Simulation summary

Calculations on Zr3Pt2NiAl3 (space group P-62m, hexagonal) with r2SCAN yield a unit cell dimension a of 7.058 angstrom, a lattice constant c of 3.569 angstrom, a crystal density of 8.665 g/cc, a mean nearest-neighbor separation of 2.639 angstrom and a mean nearest-neighbour (NN) distance of platinum for a coordination number of 9 of 2.778 angstrom.
Calculations on p-type carriers in orthorhombic antiperovskite Ca3GeO (space group Pnma, orthorhombic) with HSE06 with spin–orbit coupling yield a thermopower at 300 K for a doping level of 1e+18 cm⁻³ of 353 μV/K, a thermopower at 300 K for a doping level of 1e+19 cm⁻³ of 177 μV/K and a thermopower at 300 K for a doping level of 1e+20 cm⁻³ of 74 μV/K.
With v2-sregTM, we obtain for ordered GaAs0.5Sb0.5 (001) (space group P2_1, monoclinic) (10.9 Å film) a density of states N(E) averaged over approximately E_F ± 0.2 eV of 0.353 states/eV per atom.
Calculations on Fe2PtCu (space group I4/mmm, tetragonal) with r2SCAN yield an average volume per atom of 12.9 Å³/atom.
With AM05, we obtain for layered perovskite rubidium tetrafluoromanganate(II) (remark: not the ground state) a lowest zone-center optical phonon frequency (negative if imaginary) of 63.77 1/cm.
With r2SCAN, we obtain for thallium nickelate (space group Pnma, orthorhombic) an average volume per atom of 10.6 Å³/atom. Experimentally, TlNiO3 (P21/c) has a volume of 10.66 Å³/atom (diffraction).
Calculations on p-type carriers in ordered GeSe0.25S0.75 (space group Pm, monoclinic) with r2SCAN with spin–orbit coupling (remark: The undoped crystal's own electrons and holes change the coefficient by 10 μV/K or more up to 10¹⁹ per cm³ at 900 K, and the second set's often at heavier doping and lower temperature too. Those values hang on the gap, and on giving electrons and holes the same relaxation time. r2SCAN usually makes a gap too narrow. HSE06 gives these bands a gap of 1.05 eV) yield a maximum S²σ/τ at 300 K for abs(S) ≥ 100 μV/K of 17 ×10¹⁰ W/(m K² s).
With PBEsol+U, we obtain for nickel oxide (space group R-3m, rhombohedral) (+1.5% uniaxial strain along [1-100], other dimensions held) a computed bandgap energy of 3.46 eV. Measurements on unstrained NiO (R-3m) find a band gap of 3.5 eV (4 K, optical reflectivity).
With PBEsol, we obtain for Al4AsSb3 (space group Pmm2) a lowest zone-center optical phonon frequency (negative if imaginary) of 58.24 1/cm.
Calculations on PaGeO4F (space group C2/m, monoclinic) with r2SCAN yield a NN Ge–O separation of 1.72 angstrom, a NN Pa–O separation of 2.09 angstrom and a NN Pa–F separation of 2.31 angstrom.
With HSE06 with spin–orbit coupling, we obtain for electrons as charge carriers in SnSe3 (space group P2_1/m, monoclinic) a peak relaxation-time-normalized power factor at 300 K of 5.2 ×10¹⁰ W/(m K² s), a peak relaxation-time-normalized power factor at 600 K of 14 ×10¹⁰ W/(m K² s) and a peak relaxation-time-normalized power factor at 900 K of 14 ×10¹⁰ W/(m K² s).
Calculations on Al incorporated on the Ga sublattice complexed with a Ga interstitial in β-gallium oxide with r2SCAN yield an association energy for Al(Ga)× + Ga(i)••• -> (Al(Ga)-Ga(i))••• (positive = bound) of 0.10 eV and an association energy for Al(Ga)× + Ga(i)• -> (Al(Ga)-Ga(i))• (positive = bound) of -0.03 eV.
Calculations on ordered W0.5Mo0.5Se1.5S0.5 (space group P-6m2, hexagonal) with r2SCAN+rVV10 yield an effective mass of holes in the a–b plane of 0.79 m₀ and a c-axis hole mass m_h,c of 1.3 m₀.
With r2SCAN, we obtain for KNaAl2O(AsO4)2 (space group Pnma) (at 300 K) a κ_L ∥ a (within one 100 nm grain) of 0.88 W/(m K) and an intragranular κ_lat along the b axis (grain size 100 nm) of 1.6 W/(m K).
With r2SCAN+rVV10, we obtain for amorphous In54Sn24Zn14Si8 oxide (remark: a learned potential made the glass) a harmonic phonon specific heat at 100 K of 0.173 J/(g K), a harmonic phonon specific heat at 150 K of 0.251 J/(g K), a harmonic phonon specific heat at 200 K of 0.312 J/(g K), a harmonic phonon specific heat at 250 K of 0.356 J/(g K), a harmonic phonon specific heat at 300 K of 0.389 J/(g K) and a harmonic phonon specific heat at 400 K of 0.431 J/(g K).
Calculations on electrons as charge carriers in kesterite Cu2ZnGeTe4 with r2SCAN with spin–orbit coupling (remark: The undoped crystal's own electrons and holes change the coefficient by 10 μV/K or more up to 10¹⁹ per cm³ at 300 K, up to 10²⁰ at 600 K and up to 10²⁰ at 900 K, and the second set's often at heavier doping and lower temperature too. Those values hang on the overlap, and on giving electrons and holes the same relaxation time. r2SCAN can close a real gap. HSE06 gives these bands a gap of 0.37 eV) yield a peak relaxation-time-normalized power factor at 300 K of 5.0 ×10¹⁰ W/(m K² s), a peak relaxation-time-normalized power factor at 600 K of 15 ×10¹⁰ W/(m K² s) and a peak relaxation-time-normalized power factor at 900 K of 24 ×10¹⁰ W/(m K² s).
With r2SCAN, we obtain for ThPdAl (space group P-62m, hexagonal) a N(E_F) with SOC of 0.44 per eV per atom.
With HSE06 with spin–orbit coupling, we obtain for holes in ZnBeSe2 (space group Cm) a maximum S²σ/τ at 300 K for abs(S) ≥ 100 μV/K of 5.5 ×10¹⁰ W/(m K² s) and a maximum S²σ/τ at 600 K for abs(S) ≥ 100 μV/K of 23 ×10¹⁰ W/(m K² s).
With r2SCAN, we obtain for SrRhF6 (space group Fm-3m) an average Bader volume of Sr of 17.8 Å^3 and an average Bader volume of F of 16.8 Å^3.
Calculations on LiCa2FeN2 (space group P4_2/mnm, tetragonal) with r2SCAN yield a Li-site V_zz of -0.65 ×10²¹ V/m², a η_Q(Li) of 0.19, a Li NQCC (absolute value) of 0.628 MHz, a highest NQR transition frequency for Li of 0.316 MHz, a Ca-site V_zz of -2.04 ×10²¹ V/m² and a η_Q(Ca) of 0.00.
Calculations on Na3Bi2MnSe6 (space group P-1) with r2SCAN+rVV10 yield an E_above_hull of 33 meV per atom, a cohesive energy (E_coh) of 3.22 eV per atom, a crystal density of 5.67 g/cc and a formation energy per atom including spin-orbit coupling of -0.825 eV per atom.
Calculations on ZnFeTi(PO4)3 (space group R3c, rhombohedral) with r2SCAN+U yield a modulus of rigidity of 57.1 GPa, a Young's modulus of elasticity of 152 GPa, a Poisson's ratio σ of 0.33, a crystal density of 3.48 g/cc, a bulk modulus B of 145 GPa and an elastic anisotropy index Aᵁ of 0.32.
Calculations on MgGaAlSe4 (space group I-4, tetragonal) with r2SCAN+rVV10 yield an effective mass of holes in the a–b plane of 1.8 m₀ and a c-axis hole mass m_h,c of 1.3 m₀.
Calculations on ZrFeRhGa (space group F-43m) with HSE06 yield a computed bandgap energy of 0.86 eV.
With r2SCAN, we obtain for the (0001) surface of BaSn3 (space group P63/mmc) (5.4 Å film) a vacuum work function of 2.87 eV.
With r2SCAN, we obtain for RaSrCu3AmO7 (space group Pmm2) a formation enthalpy of -1.93 eV per atom.
With r2SCAN, we obtain for La4Ag2N (space group C2/m, monoclinic) a NN La–N separation of 2.53 angstrom and a nearest-neighbour Ag–Ag distance of 2.94 angstrom.
Calculations on Mg2Al2Te2S3 (space group P-3m1, trigonal) (at 300 K) with r2SCAN+rVV10 yield a median phonon group velocity (heat-carrying modes, minimum-κ direction) of 1.4 km s⁻¹ and a median phonon lifetime (heat-carrying modes, minimum-κ direction) of 42 ps.
Calculations on Mn5Si (11-1) (space group C2/m, monoclinic) with r2SCAN yield a surface energy of 1.86 J m⁻².
With r2SCAN with spin–orbit coupling, we obtain for Fe6CoGe (space group R-3m, rhombohedral) a magnetic anisotropy energy density of 0.74 MJ/m³, an E_MAE of 0.063 meV per magnetic atom, a magnetic anisotropy field H_K of 0.85 T, a magnetic hardness parameter of 0.44, a theoretical limit of the magnetic energy product (BH)_max of 905 kJ/m³ and a magnetic polarization J (spin only) of 2.19 T.
Calculations on Pd2B(010) on a GeSe(100) substrate with r2SCAN+rVV10 with HSE06 band edges (remark: this method failed a lab check: a barrier's change between two metals on one substrate) yield an electron Schottky barrier of 0.49 eV and a hole Schottky barrier of 0.84 eV.
With r2SCAN+U, we obtain for ScGaCr2O6 (space group R3, rhombohedral) a depth of the other spin channel's band edge below the valence band maximum of 1.35 eV and a spin splitting between the conduction band edges of 0.52 eV.